Simulation summary

hybrid DFT (HSE06) run on AsBi2SbSr4Zn2 (Cm) finished: calculated lowest direct bandgap = 0.752 eV
r2SCAN+rVV10 run on SrIn2O4 (strontium indium oxide) (R-3m), on the lattice of SrBi2O4 finished: calculated lowest direct bandgap = 0.996 eV; vs experiment: unstrained SrIn2O4 (orthorhombic, Pnma): band gap = 3.8 eV (powder, UV-vis diffuse reflectance)
LMBJ run on 4H-CGe (P6_3mc), -4.5% uniaxial strain along [0001] finished: calculated lowest direct bandgap = 3.167 eV
DFT (PBEsol) run on Mg2HfTiO6 (R3), +0.75% uniaxial strain along [0001] finished: calculated lowest direct bandgap = 3.776 eV
rVV10 run on ferroelectric NNaO2 finished: calculated lowest direct bandgap = 2.494 eV; vs experiment: optical gap = 3.14 eV (293.15 K, optical absorption edge)
hybrid DFT (HSE06) run on LiCd2GaS4 (I-4), +4.5% biaxial strain in the (001) plane finished: calculated lowest direct bandgap = 2.655 eV, directionally averaged hole effective mass (harmonic mean) = 0.546 m_e, strain-induced change in total energy = 16.29 meV per atom, direction-averaged in-plane stress σ_ip (positive for tension) = 2.487 GPa
hybrid DFT (HSE06) run on BCuS2 (I-42d), +0.8% biaxial strain in the (100) plane finished: calculated lowest direct bandgap = 2.827 eV, strain-induced change in total energy = 0.947 meV per atom, direction-averaged in-plane stress σ_ip (positive for tension) = 1.465 GPa; vs experiment: BCuS2 (I-42d): optical gap = 3.61 eV (at an unstated temperature, by diffuse reflectance, on a powder)
HISS run on SnSi4 (tin silicide) (I-4m2) finished: calculated lowest direct bandgap = 0.968 eV